DFT results

Q: What does DFT (PBEsol) give for face-centered cubic Pd?
A: The longitudinal speed of sound in a polycrystal is 4.741 km/s, the transverse speed of sound in a polycrystal is 2.053 km/s and the elastic Debye temperature is 283.0 K.
In the lab, it shows a longitudinal speed of sound of 4.57 km/s (ultrasonic), a transverse speed of sound of 1900 m/s, or 1.9 km/s (fcc) and a Debye temperature of 274 K (bulk value).

Q: What does DFT (PBEsol) give for Nowotny–Juza LiZnN?
A: The lattice constant a is 4.859 Å, the density is 4.997 g/cm³, the mean distance to the nearest neighbour is 2.104 Å, the shortest distance from Zn to its first shell of neighbours is 2.104 Å and the longest distance from Zn to its first shell of neighbours is 2.104 Å.
In the lab, LiZnN (F-43m) shows a = 4.877 Å (C1_b, ordered) and a density of 4.61 g/cm³ (antifluorite type).

Task: estimate the DFT (PBEsol) result for MoPt2 (Immm).
Answer: transverse speed of sound in a polycrystal 2.938 km/s and elastic Debye temperature 396.6 K

Q: What does DFT (PBE) give for Cd4Zn4S6TeSe (Fmm2)?
A: The volume is 25 Å³/atom.

Q: What does DFT (PBEsol) give for rutile HfO₂?
A: The bulk modulus is 229 GPa.
When HfO2 (PbCl2 type, Pnma) is measured, the bulk modulus is 340 GPa.

Task: estimate the r2SCAN meta-GGA result for face-centered cubic Pt.
Answer: volume 15 Å³/atom
In the lab, it shows a volume of 15.08 Å³/atom (diffraction).

Task: estimate the anisotropic Eliashberg theory in PBEsol result for YRuAsO (P4/nmm).
Answer: superconducting temperature by anisotropic Eliashberg theory 0.0 K

Task: estimate the DFT (PBE) result for BaCu2Se2 (I4/mmm) (-1.5% biaxial strain in the (001) plane) (remark: doubtful).
Answer: hole mass (harmonic mean over directions) 0.251 m_e